Calculated properties

| compound | space group | system | functional | result | experiment |
|---|---|---|---|---|---|
| cobalt diphosphide | #58 | compare: structure | DFT-PBEsol | volume V from the PBE functional revised for solids (PBEsol) 12.65 Å³/atom; PBEsol formation energy -0.638 eV per atom | - |
| UMnSbN | #129 | compare: mixture | DFT-PBEsol | volume V from the PBE functional revised for solids (PBEsol) 16.80 Å³/atom; PBEsol formation energy -0.633 eV per atom; largest atomic magnetic moment calculated with the PBEsol functional 2.75 Bohr magnetons | - |
| trititanium pentaoxide | #12 | compare: mixture | DFT-PBEsol | volume V from the PBE functional revised for solids (PBEsol) 10.46 Å³/atom; PBEsol formation energy -3.049 eV per atom | Ti3O5 (Cmcm): volume 10.77 Å³/atom (diffraction); Ti3O5 (α): formation enthalpy -2460.5 kJ/mol (298 K) |
| Cs₂PdBr₅ | #139 | compare: elements | DFT-PBEsol | volume V from the PBE functional revised for solids (PBEsol) 36.38 Å³/atom; PBEsol formation energy -1.123 eV per atom | - |
| LiLuGe₂O₆ | #163 | compare: mixture | DFT-PBEsol | volume V from the PBE functional revised for solids (PBEsol) 10.14 Å³/atom; PBEsol formation energy -2.302 eV per atom | - |
| CaGa₃ | #221 | compare: mixture | DFT-PBEsol | volume V from the PBE functional revised for solids (PBEsol) 19.20 Å³/atom; PBEsol formation energy -0.335 eV per atom | - |
| shandite-type Ni₃In₂Se₂ | - | compare: mixture | DFT-PBEsol | volume V from the PBE functional revised for solids (PBEsol) 16.58 Å³/atom; PBEsol formation energy -0.352 eV per atom | - |
| CuGe₂P₂ | #141 | compare: mixture | DFT-PBEsol | volume V from the PBE functional revised for solids (PBEsol) 19.17 Å³/atom; PBEsol formation energy -0.045 eV per atom | - |
| La₃YI₂O₁₂Cl₂ | #18 | compare: mixture | DFT-PBEsol | volume V from the PBE functional revised for solids (PBEsol) 15.43 Å³/atom; PBEsol formation energy -2.055 eV per atom | - |
| LuMg₂Ga₂ | #139 | compare: mixture | DFT-PBEsol | volume V from the PBE functional revised for solids (PBEsol) 20.25 Å³/atom; PBEsol formation energy -0.307 eV per atom | - |
| rubidium tetraselenotungstate | #62 | compare: mixture | DFT-PBEsol | volume V from the PBE functional revised for solids (PBEsol) 32.68 Å³/atom; PBEsol formation energy -0.781 eV per atom | - |
| CuBe₂BS₄ | #82 | compare: mixture | DFT-PBEsol | volume V from the PBE functional revised for solids (PBEsol) 14.02 Å³/atom; PBEsol formation energy -0.724 eV per atom | - |
| Mg3TeSe2 | R3m | compare: mixture | DFT-PBEsol | volume V from the PBE functional revised for solids (PBEsol) 28.42 Å³/atom; PBEsol formation energy -1.067 eV per atom | - |
| boron nitride | #216 | compare: structure | DFT-PBEsol | volume V from the PBE functional revised for solids (PBEsol) 5.86 Å³/atom; PBEsol formation energy -1.348 eV per atom | volume 5.91 Å³/atom (diffraction), formation enthalpy -266.8 kJ/mol (cubic (c-BN), 298 K, fluorine combustion calorimetry) |
| LaWO₃N | #9 | compare: mixture | DFT-PBEsol | volume V from the PBE functional revised for solids (PBEsol) 14.02 Å³/atom; PBEsol formation energy -2.362 eV per atom | - |